Simulation summary

compound, space group, system, method, V/N [Å3/atom], measured
MgCd3Te4, I-42m, -, DFT (r2SCAN), 34.8, -
BaTi0.381Sn0.619O3, Pm-3m, random alloy, DFT (r2SCAN), 13.6, -
Y3Ga8Al3, Immm, -, DFT (r2SCAN), 18.7, -
Sr2Ca, Cm, -, DFT (r2SCAN), 52.2, -
PtZr3SSe7, P3m1, -, HSE06+D3(BJ), 22.5, -
K2NiF4-type Ca2SiO4, I4/mmm, +2% biaxial strain in the (100) plane, DFT (PBEsol), 10.8, unstrained Ca2SiO4 (P21/c): volume = 12.33 Å³/atom (diffraction)
CuRuO4, Pnc2, -, DFT (r2SCAN), 10.0, -
Ta8Nb2Pt, C2/m, -, DFT (r2SCAN), 17.7, -
Ti19N21, Cm, -, DFT (r2SCAN), 9.9, -
beta-quartz SiO2, -, uniaxial strain ε = +0.8% along [0001], non-SCC DFTB (tight binding), 13.0, unstrained SiO2 (P6222): volume = 13.23 Å³/atom (diffraction)
Ca3Ti2O7, I4/mmm, -, DFT (r2SCAN), 12.0, -
Sc6Sb3As2Te, C2/m, -, DFT (r2SCAN), 23.7, -
Ca2YPt, P4mm, -, DFT (r2SCAN), 30.4, -
HfZrPtS6, P3m1, -, rev-vdW-DF2, 21.0, -
MnPt2Ni3, Pmmm, -, PET-OMat-S (machine-learned potential), 12.9, -
Lu3InN2, P63/mmc, -, DFT (r2SCAN), 17.3, -